DFT results

GaAl2BAs4 [Amm2]
functional: DFT-PBEsol
electron effective mass m*: 0.17 m₀

Cu4Al [P213], (110)-oriented surface
functional: DFT-r2SCAN
E_vac − E_F: 4.67 eV

Mo2FeNi6 [C2/m]
functional: DFT-r2SCAN
largest sphere-integrated spin magnetisation: 2.47 μB

C6H22CuN4O8 [P-1]
functional: r²SCAN+rVV10 shifted to the HSE06 gap
static refractive index n(0): 1.57
clamped-ion dielectric permittivity ε(∞): 2.47
refractive index at a wavelength of 589 nm: 1.58
Δn(λ → ∞): 0.104
optical birefringence at 589 nm: 0.109
constringence: 70

Mg2Ru2Ga [P4/mbm]
functional: DFT-r2SCAN
ρ × λ (worst axis): 23.5 ×10⁻¹⁶ Ω m²
transport spin polarization P_t: -11 %

In3Bi3TeSe5 [Cm]
functional: DFT-PBEsol
G_H: 12.59 GPa
E_Hill: 33.65 GPa
highest Γ-point phonon frequency of the simulation cell: 136.9 cm-1
E_mix (ref. InBiTe2 and InBiSe2, both R3m): 7.329 meV per atom
ν (Hill average): 0.337
polycrystalline longitudinal sound velocity: 2.682 km/s

Sr4SbNTe [Cmcm], at 600 K
functional: r²SCAN+rVV10
ω at 50% κ_ph accumulation: 38 cm-1
ω at 90% κ_ph accumulation: 255 cm-1

CoSi3P3 [P21], at 600 K
functional: DFT-r2SCAN
a-axis κ_ph within one 100 nm crystallite: 8.5 W m⁻¹ K⁻¹
κ_L along b in a single 100 nm grain: 8.7 W m⁻¹ K⁻¹
lattice thermal conductivity κ_L of an individual 100 nm crystallite along the c axis: 7.3 W m⁻¹ K⁻¹

Cd2HgSe3 [I-4m2], chlorine replacing selenium (next to 4 Cd), 1 in 15
functional: DFT-r2SCAN
substitution energy E_sub: 0.17 eV

MoTc2Si [P4/mmm], spin-orbit: if heavy
functional: r²SCAN with the coupling to phonons
electronic heat capacity coefficient calculated with r2SCAN, after any correction for spin-orbit interaction: 5.68 mJ/(mol K²)

La2GeS [R-3m]
functional: r²SCAN+rVV10
magnetic moment: 0.00 μ_B/atom

La4Zr3ScBi2Sb2 [C2]
functional: DFT-r2SCAN
average DOS within approximately ±0.4 eV of the Fermi level: 1.222 states/eV per atom

SrGaSn [P63/mmc]
functional: DFT-r2SCAN
volume: 28.4 A^3/atom
experiment: volume 27.91 Å³/atom (diffraction)

C14H26PdO6 [P-1]
functional: r²SCAN+rVV10
remark: doubtful
electron effective mass m*: 5.36 m₀

Y2Ir12P7 [P-3]
functional: DFT-r2SCAN
remark: metallic, and in good metals electrons carry most of the heat
bulk/shear modulus ratio: 3.85
longitudinal sound velocity: 4.71 km/s
transverse speed of sound: 2.07 km/s
Debye velocity: 2.34 km/s
Debye characteristic temperature: 284 K
κ_min: 0.82 W m⁻¹ K⁻¹

cubic CoSe2 [Pa-3]
functional: revPBE+D3
ΔH_f: -0.39 eV/atom
experiment: formation enthalpy -92.5 kJ/mol, or -0.32 eV/atom (298.15 K, from cell measurements at 343 to 431 K, electrochemical cell)

ScVO4 [Cmcm]
functional: DFT-HSE06
theoretical largest spacing between adjacent energy levels near the Fermi level: 4.713 eV
theoretical occupied-unoccupied gap: 4.713 eV
experiment: ScVO4 (I41/amd): optical gap 3.49 eV (77 K, lowest band of the luminescence excitation spectrum)

P63/mmc Sr(0001) on R-3m GeSb2Te4(0001)
functional: r²SCAN+rVV10
remark: this method failed a lab check: work of separation
work of separation per unit area: 1.35 J m-2

BaSmCuS3 [Cmcm], electrons as charge carriers
functional: DFT-HSE06
(PF/τ)_max (300 K): 3.5 ×10¹⁰ W/(m K² s)
(PF/τ)_max (600 K): 9.8 ×10¹⁰ W/(m K² s)
(PF/τ)_max (900 K): 18 ×10¹⁰ W/(m K² s)

RuAlSi [P-1], 99Ru Mössbauer spectroscopy
functional: DFT-r2SCAN
δ(Ru) relative to metallic Ru: -0.44 mm/s
Ru quadrupole coupling constant: 0.39 mm/s
zz component of the Ru electric-field-gradient tensor in its principal axis system: 5.09 ×10²¹ V/m²
(V_xx − V_yy)/V_zz at the Ru site: 0.29

WFe4Al3 [P4/mmm]
functional: DFT-r2SCAN
zz component of the W electric-field-gradient tensor in its principal axis system: 9.37 ×10²¹ V/m²
(V_xx − V_yy)/V_zz at the W site: 0.00

CaNi2Al8 [Pbam]
functional: DFT-r2SCAN
zz component of the Ca electric-field-gradient tensor in its principal axis system: -1.45 ×10²¹ V/m²
(V_xx − V_yy)/V_zz at the Ca site: 0.75
magnitude of the Ca quadrupole coupling constant: 1.43 MHz
highest NQR transition frequency for Ca: 0.289 MHz

WTeSe [P-6m2], at 300 K
functional: r²SCAN+rVV10
median v_g of heat-carrying phonons along the κ_max direction: 1.9 km/s
median relaxation time of heat-carrying phonons along the highest-κ direction: 41 ps

wolframite-type MnMoO4 [P2/c]
functional: r²SCANh
lattice parameter along the a axis: 4.774 Å
length of lattice vector b: 5.744 Å
cell parameter along the c axis: 4.932 Å
lattice angle β: 90.55 deg

Sr8TlIn2 [C2/m]
functional: DFT-r2SCAN
ΔH_f: -0.37 eV/atom

CdInPS [R3m], cadmium vacancy
functional: r²SCAN+rVV10 with HSE06 band edges
(2-/-) CTL above the VBM: 0.98 eV
(2-/-) CTL below the CBM: 0.60 eV

CsNpF6 [R-3]
functional: DFT-HSE06
theoretical E_g: 3.50 eV

HfVSe4 [C2/m]
functional: r²SCAN+rVV10
E_exf per unit area: 19.0 meV/Å^2
energy per atom required to isolate a layer from the bulk: 71 meV per atom
E_exf (lower-energy stacking): 21.5 meV/Å^2
density of states D(E_F) of the free-standing layer: 0.22 per eV per atom
monolayer WF: 5.78 eV

GeTe, (100) surface slab, about 12 Å thick, with Pb for the outermost Ge
functional: DFT-PBEsol
EA: 3.88 eV

AgAl5 [P-3m1]
functional: DFT-r2SCAN
Ag 4d electron count per atom (filled states): 9.8
DOS-weighted average of E − E_F over occupied Ag 4d states: -5.82 eV
Al 3p electron count per atom (filled states): 2.1
DOS-weighted average of E − E_F over occupied Al 3p states: -4.44 eV

TeO3 [P6322]
functional: DFT-r2SCAN
E_hull: 76 meV per atom
energy of cohesion: 3.55 eV/atom
ρ_calc: 6.65 g/cm3
E_form (SOC): -0.838 eV/atom
experiment: TeO3 (R-3c): density 5.07 g/cm³, formation enthalpy -348 kJ/mol (298 K)

CaAuZnGa2 [Imm2], neutral gallium vacancy (5-fold site), 25-atom cell, from the pure elements
functional: DFT-HSE06
remark: doubtful: it includes the strain energy of another functional's geometry
energy of formation: 1.21 eV